Simulation summary

thortveitite (scandium pyrosilicate) (Sc2Si2O7) by r²SCAN → equilibrium volume at 300 K 11.59 Å³ per atom, density ρ at T = 300 K 3.36 g/cm^3, static bulk modulus B<sub>0</sub> 171 GPa, bulk modulus B at 0 K 168 GPa, bulk modulus B at 300 K 167 GPa, C<sub>p</sub>(300 K) 183 J/(mol K); vs measured: volume 11.47 Å³/atom (diffraction), density 3.3 g/cm³ (thortveitite)
Ti<sub>4</sub>Co<sub>7</sub>Ge<sub>6</sub> in Im-3m, cubic by r²SCAN → equilibrium volume at 300 K 13.12 Å³ per atom, density ρ at T = 300 K 7.74 g/cm^3, static bulk modulus B<sub>0</sub> 173 GPa, bulk modulus B at 0 K 169 GPa, bulk modulus B at 300 K 165 GPa, C<sub>p</sub>(300 K) 400 J/(mol K)
tetrapalladium sulfide (Pd4S) in P-42<sub>1</sub>c, tetragonal by r²SCAN → equilibrium volume at 300 K 15.13 Å³ per atom, density ρ at T = 300 K 10.05 g/cm^3, static bulk modulus B<sub>0</sub> 156 GPa, bulk modulus B at 0 K 152 GPa, bulk modulus B at 300 K 143 GPa, C<sub>p</sub>(300 K) 125.0 J/(mol K); vs measured: density 10.27 g/cm³ (single crystal, 298 K), heat capacity 27.48 cal/(mol K) (298.15 K, adiabatic calorimetry)
α-zinc borate phosphate (Zn3(BO3)(PO4)) by r²SCAN → equilibrium volume at 300 K 11.06 Å³ per atom, density ρ at T = 300 K 4.38 g/cm^3, static bulk modulus B<sub>0</sub> 103 GPa, bulk modulus B at 0 K 100 GPa, bulk modulus B at 300 K 98 GPa, C<sub>p</sub>(300 K) 203 J/(mol K); vs measured: volume 10.90 Å³/atom (diffraction), density 4.442 g/cm³ (monoclinic, calculated from X-ray cell)
Li8TaNb7O24 in R3 by r²SCAN → equilibrium volume at 300 K 10.74 Å³ per atom, density ρ at T = 300 K 4.91 g/cm^3, static bulk modulus B<sub>0</sub> 118 GPa, bulk modulus B at 0 K 112 GPa, bulk modulus B at 300 K 109 GPa, C<sub>p</sub>(300 K) 772 J/(mol K)
chalcopyrite magnesium germanium diarsenide (MgGeAs2) by r²SCAN → equilibrium volume at 300 K 24.82 Å³ per atom, density ρ at T = 300 K 4.13 g/cm^3, static bulk modulus B<sub>0</sub> 59 GPa, bulk modulus B at 0 K 58 GPa, bulk modulus B at 300 K 58 GPa, C<sub>p</sub>(300 K) 92.4 J/(mol K)
AgCuCdSiS<sub>4</sub> in I-4, tetragonal by r²SCAN → equilibrium volume at 300 K 20.77 Å³ per atom, density ρ at T = 300 K 4.40 g/cm^3, static bulk modulus B<sub>0</sub> 72 GPa, bulk modulus B at 0 K 71 GPa, bulk modulus B at 300 K 70 GPa, C<sub>p</sub>(300 K) 179.2 J/(mol K)
strontium hafnium oxide (SrHfO3) in Pnma, orthorhombic by r²SCAN → equilibrium volume at 300 K 13.79 Å³ per atom, density ρ at T = 300 K 7.56 g/cm^3, static bulk modulus B<sub>0</sub> 167 GPa, bulk modulus B at 0 K 163 GPa, bulk modulus B at 300 K 161 GPa, C<sub>p</sub>(300 K) 103.5 J/(mol K); vs measured: density 7.6 g/cm³ (orthorhombic perovskite), heat capacity 103.9 J/(mol K) (300 K)